Crystal	Symmetry	Case	Functional	Volume per atom [Å³/atom]	observed
Zr2Mn3Ge	P63/mmc	-	r²SCAN	17	-
MgFeAlO$_4$	#74	-	r2SCAN+U	10	-
Ba$_2$Mo$_2$NO$_5$	#123	-	MACE-MPA-0 (machine-learned potential)	14	-
Na$_3$HCl$_2$	#164	-	GAM	21	-
Co2Ag3Al2	C2/m	-2.4% biaxial strain in the (001) plane	MACE-MPA-0 (machine-learned potential)	15	-
Ca2Ag2Al5Ga	Amm2	-	r²SCAN	20	-
stannic oxide	#61	-	PET-MAD-S 1.6 (machine-learned potential)	13	SnO2 (P42/mnm): volume 11.92 Å³/atom (diffraction)
C12H9N3O2S	P-1	-	r2SCAN+rVV10	10	-
Ga$_4$PSb$_3$	#156	-	PET-OMat-S (machine-learned potential)	28	-
Li$_5$Al$_{10}$Nb$_3$V$_2$N$_{20}$	#4	-	r²SCAN	11	-
Sr$_{16}$UTa$_6$TcO$_{24}$N$_8$	#3	-	r²SCAN	15	-
D022 VNi$_3$	-	+1.6% axial strain in the [001] direction	r2SCAN-L	11	unstrained VNi3 (I4/mmm): volume 11.31 Å³/atom (diffraction)
Mg$_8$Zn$_2$Ga$_3$	#65	-	r²SCAN	21	-
Li$_4$O$_3$	#166	-	r²SCAN	10	-
CaRh6Ge4	P-6m2	-	r²SCAN	15	-
SrMnZr$_2$O$_6$	#146	-	r2SCAN+U	13	-